Computed values

MnTcI3Br3 (No. 143)
functional: r2SCAN+U
heat of formation: -0.7 eV/atom

Lu2RhIn8 (No. 123)
functional: r²SCAN
heat of formation: -0.5 eV/atom

Ta6AuGa (No. 200)
functional: PBEsol
heat of formation: -0.1 eV/atom

Mg2FeWO6 (No. 1)
functional: r2SCAN+U
heat of formation: -2.3 eV/atom

L12 FeNi3
functional: r²SCAN
heat of formation: -0.1 eV/atom

tetragonal CeC2 (I4/mmm)
functional: PBE
heat of formation: -0.2 eV/atom
measured: formation enthalpy -76.21 kJ/mol (298 K, direct synthesis calorimetry)

Po2TeO6 (No. 164)
functional: r²SCAN
heat of formation: -0.9 eV/atom

SrPd3 (No. 221)
functional: r²SCAN
heat of formation: -0.4 eV/atom

BeV2O4 (No. 88)
functional: r2SCAN+U
heat of formation: -2.6 eV/atom

Li2BeSe2 (No. 10)
functional: r2SCAN+rVV10
heat of formation: -1.2 eV/atom

Na2TiNiH6 (No. 99)
functional: r2SCAN+rVV10
heat of formation: -0.3 eV/atom

Ru4Ge3Si (No. 146)
functional: PBE
remark: doubtful: it includes the strain energy of another functional's geometry
heat of formation: -0.3 eV/atom

rock-salt YS (Fm-3m)
functional: r2SCAN+rVV10
heat of formation: -2.3 eV/atom

SrCuThPS2 (No. 63)
functional: r2SCAN+rVV10
heat of formation: -1.7 eV/atom

CsAuCl3 (No. 4), no spin
functional: r2SCAN+rVV10
heat of formation: -1.3 eV/atom

AgMgPdSn (F-43m)
functional: LDA
heat of formation: -0.4 eV/atom

AlBSb2 (No. 51)
functional: r2SCAN+rVV10
remark: doubtful: it includes the strain energy of another functional's geometry
heat of formation: 0.7 eV/atom

LaY2Ge6 (Imma)
functional: r²SCAN
heat of formation: -0.7 eV/atom

BaAuTl2Bi (No. 63)
functional: r²SCAN
heat of formation: -0.5 eV/atom

K2Pd3IrTe4 (No. 115)
functional: r²SCAN
heat of formation: -0.5 eV/atom

Sr3SiO (Pnma)
functional: r²SCAN
heat of formation: -1.5 eV/atom

ZrMoC (No. 109)
functional: optB88-vdW
heat of formation: -0.4 eV/atom

AgAuCl4 (No. 15)
functional: PBE
heat of formation: -0.4 eV/atom

Na2S2 (No. 58)
functional: r²SCAN
heat of formation: -1.0 eV/atom
measured: Na2S2 (P-62m): formation enthalpy -412.1 kJ/mol